Calculated properties

r2SCAN predicts that Ga<sub>2</sub>V<sub>5</sub>Si [#140] has a shear modulus μ of 99.7 GPa, an elastic modulus (E) of 243 GPa, a lateral contraction ratio ν of 0.22, a ρ of 6.35 g/cc, a bulk modulus of 145 GPa and a universal anisotropy of 0.14.
r2SCAN predicts that Be<sub>4</sub>TeO<sub>7</sub> [#216] has a shear modulus μ of 122 GPa and an elastic modulus (E) of 305 GPa.
r2SCAN gives chalcopyrite MgSiAs2 [I-42d] a shear modulus μ of 32 GPa and an elastic modulus (E) of 83 GPa.
r2SCAN gives Ta6NiGa2 [P-62m] a shear modulus μ of 103 GPa, an elastic modulus (E) of 266 GPa, a lateral contraction ratio ν of 0.29, a ρ of 14.3 g/cc, a bulk modulus of 208 GPa and a universal anisotropy of 0.10.
r2SCAN predicts that Ga<sub>3</sub>Ir<sub>2</sub>Ni<sub>3</sub> [#65] has a shear modulus μ of 91.3 GPa, an elastic modulus (E) of 240 GPa, a lateral contraction ratio ν of 0.31, a ρ of 12.6 g/cc, a bulk modulus of 216 GPa and a universal anisotropy of 0.27.
r²SCAN+U predicts that Ce<sub>2</sub>Te<sub>4</sub>O<sub>11</sub> [#15] has a shear modulus μ of 32.6 GPa, an elastic modulus (E) of 80.5 GPa, a lateral contraction ratio ν of 0.23, a ρ of 5.98 g/cc, a bulk modulus of 45.4 GPa and a universal anisotropy of 1.1.
r2SCAN gives Al<sub>5</sub>Fe<sub>6</sub>V [#12] a shear modulus μ of 101 GPa, an elastic modulus (E) of 233 GPa, a lateral contraction ratio ν of 0.15, a ρ of 5.93 g/cc, a bulk modulus of 109 GPa and a universal anisotropy of 0.39.
r2SCAN predicts that AlZnAg<sub>6</sub> [#187] has a shear modulus μ of 24.9 GPa, an elastic modulus (E) of 69.5 GPa, a lateral contraction ratio ν of 0.39, a ρ of 9.29 g/cc, a bulk modulus of 107 GPa and a universal anisotropy of 0.79.
r2SCAN predicts that Sn<sub>4</sub>PdLa<sub>2</sub> [#38] has a shear modulus μ of 33.5 GPa, an elastic modulus (E) of 85.6 GPa, a lateral contraction ratio ν of 0.28, a ρ of 7.43 g/cc, a bulk modulus of 64.6 GPa and a universal anisotropy of 0.54.
r2SCAN predicts that ordered Zr<sub>0.5</sub>Ti<sub>0.5</sub>N [#123] has a shear modulus μ of 172 GPa, an elastic modulus (E) of 427 GPa, a lateral contraction ratio ν of 0.24, a ρ of 6.35 g/cc, a bulk modulus of 272 GPa and a universal anisotropy of 0.23.
r2SCAN gives corundum-type Ga<sub>2</sub>O<sub>3</sub> a shear modulus μ of 104 GPa and an elastic modulus (E) of 271 GPa. Measurements on Ga2O3 (C2/m) find a shear modulus of 79.9 GPa (single crystal, resonant ultrasound spectroscopy). Measurements on Ga2O3 (R-3c) find a Young's modulus of 283.4 GPa (film, (0001) face, nanoindentation).
r2SCAN predicts that TcW<sub>5</sub>As<sub>12</sub> [#2] has a shear modulus μ of 89 GPa and an elastic modulus (E) of 225 GPa.
r2SCAN gives As$_2$EuRh$_2$ [I4/mmm] a shear modulus μ of 29.6 GPa, an elastic modulus (E) of 79.5 GPa, a lateral contraction ratio ν of 0.34, a ρ of 8.82 g/cc, a bulk modulus of 78.7 GPa and a universal anisotropy of 3.5.
r2SCAN predicts that Y12Pd6In [Im-3] has a shear modulus μ of 24.6 GPa, an elastic modulus (E) of 65.3 GPa, a lateral contraction ratio ν of 0.33, a ρ of 6.09 g/cc, a bulk modulus of 62.6 GPa and a universal anisotropy of 0.14.
r2SCAN predicts that CoIn<sub>8</sub>P<sub>7</sub>F<sub>48</sub> [#2] has a shear modulus μ of 5 GPa and an elastic modulus (E) of 14 GPa.
r²SCAN+rVV10 gives SnGeTeSe [#160] a shear modulus μ of 24 GPa and an elastic modulus (E) of 59 GPa.